When amorphous W64Ni36 is calculated with r²SCAN (remark: a learned potential made the glass; some cells are partly ordered), the states at Fermi level is 0.78 per eV per atom and the bare Sommerfeld coefficient is 2.2 ×10⁻⁴ k_B/K per atom.
We ran r²SCAN on CaY2O4 (calcium yttrium oxide) [Fd-3m] and found that its isochoric heat capacity (50 K) is 17.5 J/(mol K), its isochoric heat capacity (100 K) is 56.7 J/(mol K), its isochoric heat capacity (200 K) is 116.9 J/(mol K), its isochoric heat capacity (298 K) is 142.8 J/(mol K), its isochoric heat capacity (600 K) is 165.9 J/(mol K) and its isochoric heat capacity (1000 K) is 171.5 J/(mol K).
When Zr9C2N4 [P-3c1] is calculated with r2SCAN, harmonic, at constant volume, the harmonic heat capacity at 298 K by r2SCAN is 308 J/(mol K).
When intermetallic Ca3Ni2Zn7 [R-3m] is calculated with r²SCAN, the energy above hull is 55 meV/atom, the cohesive energy is 2.41 eV/atom, the states at Fermi level is 0.54 per eV per atom, the unenhanced Sommerfeld coefficient is 15.2 mJ/(mol K²) and the density is 5.51 g/cm³.
When alumotantite (AlTaO4) is calculated with r²SCAN, the volume at 300 K is 10.10 Å³/atom, the density at 300 K is 7.45 g/cm³, the static bulk modulus is 262 GPa, the bulk modulus at 0 K is 256 GPa, the bulk modulus at 300 K is 255 GPa and the heat capacity at constant pressure at 300 K is 105.6 J/(mol K). Experiment gives it a volume of 10.06 Å³/atom (diffraction) and a density of 7.47 g/cm³ (alumotantite). Experiment gives AlTaO4 (C2/m) a heat capacity of 97.08 J/(mol K) (polycrystal, 273 K, DSC).
We ran r2SCAN+rVV10 on Rb2TlTeSe [P2_1/m] and found that its energy above hull is 21 meV/atom, its cohesive energy is 2.78 eV/atom, its states at Fermi level is 0.12 per eV per atom, its unenhanced Sommerfeld coefficient is 1.45 mJ/(mol K²), its density is 5.05 g/cm³ and its formation energy with spin-orbit coupling is -0.933 eV/atom.
When Y4GeTe3 [I4/mmm] is calculated with r2SCAN+rVV10, the energy above hull is 35 meV/atom, the cohesive energy is 5.13 eV/atom, the states at Fermi level is 0.37 per eV per atom, the unenhanced Sommerfeld coefficient is 7.04 mJ/(mol K²), the density is 5.98 g/cm³ and the formation energy with spin-orbit coupling is -1.502 eV/atom.
When YPd4Ga6 [P-6m2] is calculated with r²SCAN, the energy above hull is 58 meV/atom, the cohesive energy is 4.05 eV/atom, the states at Fermi level is 0.35 per eV per atom, the unenhanced Sommerfeld coefficient is 9.0 mJ/(mol K²) and the density is 8.40 g/cm³.
When Ag5SiS4 [Pmmn] is calculated with r²SCAN, the energy above hull is 104 meV/atom, the cohesive energy is 3.32 eV/atom, the states at Fermi level is 0.23 per eV per atom, the unenhanced Sommerfeld coefficient is 5.5 mJ/(mol K²) and the density is 5.33 g/cm³.
We ran r²SCAN on Mg2Rh5ZnB2 (magnesium rhodium zinc boride) [P4/mbm] and found that its energy above hull is 0.0 meV/atom, its cohesive energy is 5.08 eV/atom, its states at Fermi level is 0.30 per eV per atom, its unenhanced Sommerfeld coefficient is 7.0 mJ/(mol K²) and its density is 8.53 g/cm³.
When intermetallic GaAlBi2 [R3m] is calculated with r2SCAN+rVV10, the isochoric heat capacity (50 K) is 43.2 J/(mol K), the isochoric heat capacity (100 K) is 68.8 J/(mol K), the isochoric heat capacity (200 K) is 88.8 J/(mol K), the isochoric heat capacity (298 K) is 94.4 J/(mol K), the isochoric heat capacity (600 K) is 98.4 J/(mol K) and the isochoric heat capacity (1000 K) is 99.2 J/(mol K).
When CaCuSi3 (calcium copper silicide) [I4mm] is calculated with r²SCAN, the energy above hull is 100 meV/atom, the cohesive energy is 4.27 eV/atom, the states at Fermi level is 0.18 per eV per atom, the unenhanced Sommerfeld coefficient is 2.10 mJ/(mol K²) and the density is 3.71 g/cm³.
We ran r²SCAN on intermetallic Ca8PdCu2 [Cm] and found that its energy above hull is 97 meV/atom, its cohesive energy is 2.70 eV/atom, its states at Fermi level is 0.71 per eV per atom, its unenhanced Sommerfeld coefficient is 18.3 mJ/(mol K²) and its density is 2.62 g/cm³.
We ran r²SCAN on Sr2CaBiO6 (strontium calcium bismuth oxide) [P2_1/c] and found that its energy above hull is 76 meV/atom, its cohesive energy is 4.74 eV/atom, its states at Fermi level is 0.48 per eV per atom, its unenhanced Sommerfeld coefficient is 11.2 mJ/(mol K²), its density is 5.71 g/cm³ and its formation energy with spin-orbit coupling is -2.193 eV/atom.
When intermetallic MnNiRhAl [F-43m] is calculated with r²SCAN, the energy above hull is 51 meV/atom, the cohesive energy is 4.91 eV/atom, the states at Fermi level is 0.25 per eV per atom, the unenhanced Sommerfeld coefficient is 2.36 mJ/(mol K²) and the density is 7.83 g/cm³.
We ran r²SCAN on Ni–Ti–Hf glass (54 at.% Ni, 27 at.% Ti and 19 at.% Hf) (remark: a learned potential made the glass) and found that its vibrational entropy at 300 K is 4.07 k_B per atom and its zero-point energy is 31.3 meV/atom.
We ran r2SCAN+rVV10 on C6H4N10S2Zn [C2/c] and found that its vibrational entropy (50 K) is 46 J/(mol K), its vibrational entropy (100 K) is 122 J/(mol K), its vibrational entropy (200 K) is 248 J/(mol K), its vibrational entropy (298 K) is 350 J/(mol K), its vibrational entropy (600 K) is 593 J/(mol K) and its vibrational entropy (1000 K) is 823 J/(mol K).
When BiRh2Se2 [P21/m] is calculated with r²SCAN, the energy above hull is 115 meV/atom, the cohesive energy is 3.99 eV/atom, the states at Fermi level is 0.50 per eV per atom, the unenhanced Sommerfeld coefficient is 5.85 mJ/(mol K²), the density is 8.99 g/cm³ and the formation energy with spin-orbit coupling is -0.328 eV/atom.
We ran r2SCAN+rVV10 on EuCl4 (europium chloride) [C2/m] and found that its energy above hull is 112 meV/atom, its cohesive energy is 3.37 eV/atom, its states at Fermi level is 0.81 per eV per atom, its unenhanced Sommerfeld coefficient is 9.60 mJ/(mol K²) and its density is 3.04 g/cm³.
We ran r2SCAN+rVV10 on Ba2Sc2Sb2As [I4/mmm] and found that its energy above hull is 95 meV/atom, its cohesive energy is 4.31 eV/atom, its states at Fermi level is 0.84 per eV per atom, its unenhanced Sommerfeld coefficient is 13.86 mJ/(mol K²), its density is 5.06 g/cm³ and its formation energy with spin-orbit coupling is -1.233 eV/atom.
We ran r²SCAN on intermetallic LaScSn [P4/nmm] and found that its energy above hull is 0.0 meV/atom, its cohesive energy is 4.52 eV/atom, its states at Fermi level is 0.61 per eV per atom, its unenhanced Sommerfeld coefficient is 4.29 mJ/(mol K²), its density is 5.64 g/cm³ and its formation energy with spin-orbit coupling is -0.779 eV/atom.
We ran r²SCAN on NbFe4Pd [F-43m] and found that its energy above hull is 52 meV/atom, its cohesive energy is 4.93 eV/atom, its states at Fermi level is 0.41 per eV per atom, its unenhanced Sommerfeld coefficient is 5.82 mJ/(mol K²) and its density is 8.85 g/cm³.
We ran r²SCAN on Ti3PdPt2ZnIn2 [Amm2] and found that its energy above hull is 31 meV/atom, its cohesive energy is 4.64 eV/atom, its states at Fermi level is 0.29 per eV per atom, its unenhanced Sommerfeld coefficient is 6.12 mJ/(mol K²), its density is 10.4 g/cm³ and its formation energy with spin-orbit coupling is -0.664 eV/atom.
When CeVO3 (cerium vanadium oxide) [P2_1/c] is calculated with r2SCAN+U, the isochoric heat capacity (50 K) is 14.5 J/(mol K), the isochoric heat capacity (100 K) is 41.0 J/(mol K), the isochoric heat capacity (200 K) is 80.0 J/(mol K), the isochoric heat capacity (298 K) is 99.5 J/(mol K), the isochoric heat capacity (600 K) is 117.0 J/(mol K) and the isochoric heat capacity (1000 K) is 122.0 J/(mol K). As measured, CeVO3 (Pnma) has a heat capacity of 108.6 J/(mol K) (298 K).